Calculated properties

In4GaN5 (I-4), C substituting for N (next to 4 In), 1 in 15 / r²SCAN / lattice parameter a: 7.772 Å / lattice parameter c: 4.886 Å / average bond length at the dopant site (4 nearest neighbors): 2.168 Å / atomic volume change ΔΩ/Ω0: 0.703 %
Li₃Hg₂In₃Se₈ (P4̄, tetragonal) / HSE06 / lattice parameter a: 6.049 Å / lattice parameter c: 11.85 Å / crystallographic density Dx: 5.356 g cm⁻³ / mean nearest-neighbor separation: 2.580 Å / average distance d_avg from Se to the 4 nearest atoms: 2.602 Å
Fr2ZnF4 (I4/mmm) / r²SCAN / lattice parameter a: 4.325 Å / lattice parameter c: 14.94 Å / crystallographic density Dx: 6.980 g cm⁻³ / mean nearest-neighbor separation: 2.331 Å
GaAlB2Sb4 (Pmm2) / r²SCAN / lattice parameter a: 4.001 Å / cell length b: 8.002 Å / lattice parameter c: 5.839 Å / crystallographic density Dx: 5.377 g cm⁻³ / mean nearest-neighbor separation: 2.422 Å / shortest bond length from Sb to its first coordination sphere: 2.360 Å
AgSeF₅ (Cc, monoclinic), O_F defect (site 5 of 5), site fraction 1/20 / PBEsol / lattice parameter a: 8.447 Å / cell length b: 6.661 Å / lattice parameter c: 8.347 Å / mean shortest interatomic distance from the doping site: 1.742 Å / atomic volume change ΔΩ/Ω0: -0.577 %
Yb (Fm3̄m, cubic) / vdW-DF2 / lattice parameter a: 5.273 Å [experimental value: a = 5.46 Å (fcc, 298 K)]
Sn2PbSi (P-6m2), -1% uniaxial strain along [0001] / r²SCAN / lattice parameter a: 4.492 Å / lattice parameter c: 14.79 Å / crystallographic density Dx: 6.074 g cm⁻³ / mean nearest-neighbor separation: 2.684 Å / shortest bond length from Si to its first coordination sphere: 2.387 Å / longest Si bond length in the first coordination shell: 2.702 Å
SiI₄ (Pa3̄, cubic) / rVV10 / lattice parameter a: 11.801 Å [experimental value: a = 12.01 Å (cubic)]
TaRhCoCu (F4̄3m, cubic) / r²SCAN / lattice parameter a: 5.961 Å / crystallographic density Dx: 12.74 g cm⁻³ / mean nearest-neighbor separation: 2.581 Å
UO₂ (Fm3̄m, cubic) / PBEsol / lattice parameter a: 5.355 Å [experimental value: a = 5.469 Å (fcc, 298 K)]
ordered Sc₂Se₁.₅Te₁.₅ (R3̄m, rhombohedral), (0001)-plane biaxial strain: +1.5% / HSE06+D3 / lattice parameter a: 4.044 Å / lattice parameter c: 59.04 Å / crystallographic density Dx: 4.764 g cm⁻³ / mean nearest-neighbor separation: 2.771 Å / shortest bond length from Sc to its first coordination sphere: 2.627 Å / longest Sc bond length in the first coordination shell: 2.888 Å
MgGa2SiN4 (I-42m), -1.5% biaxial strain in the (001) plane / r²SCAN / lattice parameter a: 4.472 Å / lattice parameter c: 8.671 Å / crystallographic density Dx: 4.747 g cm⁻³ / mean nearest-neighbor separation: 1.836 Å / shortest bond length from Si to its first coordination sphere: 1.749 Å / longest Si bond length in the first coordination shell: 1.749 Å
NbMo₂CrN₂ (P4mm, tetragonal), (001)-plane biaxial strain: +2% / PBEsol / lattice parameter a: 3.094 Å / lattice parameter c: 7.468 Å / crystallographic density Dx: 8.473 g cm⁻³ / mean nearest-neighbor separation: 2.056 Å / shortest bond length from N to its first coordination sphere: 1.978 Å / longest N bond length in the first coordination shell: 2.197 Å
In6GaAs3Sb4 (Cm), at 2 GPa / r²SCAN / lattice parameter a: 19.15 Å / cell length b: 4.406 Å / lattice parameter c: 10.76 Å / crystallographic density Dx: 5.793 g cm⁻³ / mean nearest-neighbor separation: 2.641 Å / shortest bond length from As to its first coordination sphere: 2.459 Å
NiAs-type TiTe (P6₃/mmc, hexagonal) / r²SCAN / lattice parameter a: 3.706 Å / lattice parameter c: 7.176 Å / crystallographic density Dx: 6.826 g cm⁻³ / mean nearest-neighbor separation: 2.792 Å [experimental value: a = 3.83, c = 6.39 Å (NiAs type (B8))]
Ti₅W₃C₄ (R3m, rhombohedral) / r²SCAN / lattice parameter a: 3.030 Å / lattice parameter c: 57.97 Å
Gd(NO3)(OH)2 (P21) / revPBE+D3 / lattice parameter a: 6.353 Å / cell length b: 3.758 Å / lattice parameter c: 7.755 Å / β: 96.59 °
half-Heusler ZrNiSn / PBE / lattice parameter a: 6.151 Å [experimental value: a = 6.109 Å (neutron powder diffraction)]
URuB4 (Cmmm), +1% uniaxial strain along [001] / r²SCAN / lattice parameter a: 7.276 Å / cell length b: 9.341 Å / lattice parameter c: 3.552 Å / crystallographic density Dx: 10.52 g cm⁻³ / mean nearest-neighbor separation: 1.973 Å / shortest bond length from U to its first coordination sphere: 2.627 Å
Pb₂CdSnTe₄ (R3m, rhombohedral) / HSE06 / lattice parameter a: 4.509 Å / lattice parameter c: 43.95 Å / crystallographic density Dx: 7.441 g cm⁻³ / mean nearest-neighbor separation: 3.131 Å / shortest bond length from Cd to its first coordination sphere: 3.013 Å / longest Cd bond length in the first coordination shell: 3.157 Å
LaRu₄Sb₁₂ (Im3̄, cubic) / revPBE / lattice parameter a: 9.437 Å [experimental value: a = 9.274 Å (filled skutterudite, Sb flux grown)]
Cs₂PdSe₈ (I4₁/acd, tetragonal) / PBE / lattice parameter a: 15.386 Å / lattice parameter c: 13.558 Å
BaO (P6₃/mmc, hexagonal), pressure: 4 GPa / r²SCAN / lattice parameter a: 4.446 Å / lattice parameter c: 5.478 Å / crystallographic density Dx: 5.429 g cm⁻³ / mean nearest-neighbor separation: 2.567 Å / shortest bond length from O to its first coordination sphere: 2.567 Å / longest O bond length in the first coordination shell: 2.739 Å [experimental value: BaO (halite type, Fm-3m) at ambient pressure: density = 6.02 g/cm³]
MgIn₇La₄Pt₂Li₂ (P1, triclinic) / r²SCAN / lattice parameter a: 5.959 Å / cell length b: 8.836 Å / lattice parameter c: 8.838 Å / crystallographic density Dx: 7.676 g cm⁻³ / mean nearest-neighbor separation: 2.881 Å / shortest bond length from Li to its first coordination sphere: 2.773 Å
Li8N2Te (I41md), As substituting for N, 1 in 8 / r²SCAN / lattice parameter a: 7.327 Å / lattice parameter c: 10.38 Å / average bond length at the dopant site (9 nearest neighbors): 2.457 Å / atomic volume change ΔΩ/Ω0: 6.435 %
Y4AgZn (P4/mmm) / r²SCAN / lattice parameter a: 3.577 Å / lattice parameter c: 12.66 Å / crystallographic density Dx: 5.421 g cm⁻³ / mean nearest-neighbor separation: 3.096 Å / shortest interatomic distance: 3.064 Å
FePt₆Ni (P4/mmm, tetragonal), (001)-plane biaxial strain: +1.5% / PBEsol / lattice parameter a: 5.513 Å / lattice parameter c: 7.521 Å / crystallographic density Dx: 18.67 g cm⁻³ / mean nearest-neighbor separation: 2.707 Å / shortest bond length from Fe to its first coordination sphere: 2.706 Å / longest Fe bond length in the first coordination shell: 2.757 Å
In₄NAs₃ (Amm2, orthorhombic) / r²SCAN / lattice parameter a: 4.108 Å / cell length b: 8.279 Å / lattice parameter c: 11.68 Å / crystallographic density Dx: 5.836 g cm⁻³ / mean nearest-neighbor separation: 2.413 Å
Pd₂Sn₃ (P6₃/mmc, hexagonal) / r²SCAN / lattice parameter a: 4.351 Å / lattice parameter c: 13.13 Å / crystallographic density Dx: 8.781 g cm⁻³ / mean nearest-neighbor separation: 2.732 Å
rhombohedral CsGeI₃ / PBE+D3 / lattice parameter a: 8.332 Å / lattice parameter c: 10.439 Å [experimental value: a = 8.358, c = 10.61 Å (293 K, diffraction)]
LaPd₄Ag₂ (I4/mmm, tetragonal) / r²SCAN / lattice parameter a: 6.851 Å / lattice parameter c: 5.440 Å
Heusler Ru₂MnGa / r²SCAN0 / lattice parameter a: 5.977 Å [experimental value: a = 5.992 Å (L21, 298 K)]